Simulation summary

Task: estimate the r2SCAN result for Li2LuScCO2 (P21/m).
Answer: atomic volume 11.0 Å³/atom

Task: estimate the SevenNet-0 (machine-learned potential) result for LiAcFeH$_6$ (P3m1) (ε_[0001] = -1.5%, uniaxial).
Answer: atomic volume 10.1 Å³/atom

Q: What does r2SCAN give for ScIrPdAl (F$\bar{4}$3m)?
A: The atomic volume is 15.4 Å³/atom.

Q: What does r2SCAN give for Nb$_3$Co$_8$Al (R3m)?
A: The atomic volume is 12.8 Å³/atom.

Task: estimate the r²SCAN+rVV10 result for Cs$_2$Lu$_7$CCl$_{18}$ (R$\bar{3}$).
Answer: atomic volume 26.0 Å³/atom

Task: estimate the PBEsol result for Sn$_2$ZrPbO$_6$ (P4mm) (pressurized to 5 GPa).
Answer: atomic volume 13.5 Å³/atom

Q: What does r2SCAN give for PrNiSi$_2$ (Cmcm)?
A: The atomic volume is 17.5 Å³/atom.

Q: What does r²SCAN+SOC give for Ta$_2$AlC (Cm)?
A: The atomic volume is 14.3 Å³/atom.

Q: What does r²SCAN+U give for Sr$_3$Ni$_2$PuO$_9$ (P$\bar{3}$m1)?
A: The atomic volume is 12.7 Å³/atom.

Q: What does MS0 give for MgBeO$_2$ (Cm)?
A: The atomic volume is 9.2 Å³/atom.

Q: What does MACE-MPA-0 (machine-learned potential) give for Ga$_3$B$_4$P$_7$ (I$\bar{4}$m2) (pressurized to 3 GPa)?
A: The atomic volume is 14.5 Å³/atom.

Task: estimate the r²SCAN+rVV10 result for Sr$_3$Nd$_2$UAs$_6$ (C2/m).
Answer: atomic volume 28.2 Å³/atom

Q: What does AM05 give for AgZn$_2$InSe$_4$ (I$\bar{4}$2m)?
A: The atomic volume is 25.0 Å³/atom.

Task: estimate the r2SCAN result for m-Li$_2$ZrO$_3$.
Answer: atomic volume 10.1 Å³/atom

Q: What does r2SCAN give for Cs$_2$Pa$_3$PuO$_{12}$ (R$\bar{3}$m)?
A: The atomic volume is 20.0 Å³/atom.

Q: What does r2SCAN give for Zr$_4$PtAg (P4/mmm)?
A: The atomic volume is 20.7 Å³/atom.

Task: estimate the r²SCAN+rVV10 result for Cs$_4$PuS$_4$ (I$\bar{4}$2m).
Answer: atomic volume 39.3 Å³/atom

Task: estimate the r2SCAN result for Hf$_2$AlSn (P2$_1$/m).
Answer: atomic volume 20.7 Å³/atom

Q: What does r2SCAN give for CsCo$_2$As$_2$ (I4/mmm)?
A: The atomic volume is 21.5 Å³/atom.

Q: What does r2SCAN give for CaPt$_2$InSi (P4/nmm)?
A: The atomic volume is 19.5 Å³/atom.

Q: What does r2SCAN give for Ni5GaSb (P4/mmm)?
A: The atomic volume is 12.9 Å³/atom.

Task: estimate the r²SCAN+rVV10 result for AuTeO$_4$ (Cmmm).
Answer: atomic volume 14.1 Å³/atom

Q: What does r²SCAN+rVV10 give for RbLiBe2Br6 (R-3)?
A: The atomic volume is 30.5 Å³/atom.

Task: estimate the r2SCAN result for Sc$_3$SbTe$_2$ (C2/c).
Answer: atomic volume 25.5 Å³/atom

Task: estimate the r2SCAN result for Y$_6$MnSi$_2$S$_{14}$ (P3).
Answer: atomic volume 20.8 Å³/atom

Experimentally, Y2SiO5 (C2/c) has a volume of 13.32 Å³/atom (diffraction).
Task: estimate the SevenNet-l3i5 (machine-learned potential) result for X2-Y$_2$SiO$_5$.
Answer: atomic volume 13.9 Å³/atom

Task: estimate the r²SCAN+rVV10 result for ordered SnS$_{0.6}$Te$_{0.4}$ (Immm).
Answer: atomic volume 27.1 Å³/atom

Task: estimate the r²SCAN+U result for Zn$_3$Mn$_3$(AsO$_4$)$_4$ (P2$_1$/c).
Answer: atomic volume 12.8 Å³/atom

Task: estimate the PBEsol result for LuScNb$_2$O$_8$ (Cm).
Answer: atomic volume 14.1 Å³/atom

Task: estimate the HSE06 result for BaPdSnSi$_2$ (I4mm).
Answer: atomic volume 22.3 Å³/atom

Q: What does r²SCAN+rVV10 give for HfSe$_2$S (P2$_1$/m)?
A: The atomic volume is 22.3 Å³/atom.

Task: estimate the r²SCAN+D3(BJ) result for HfZrTaSe$_6$ (P3m1).
Answer: atomic volume 24.1 Å³/atom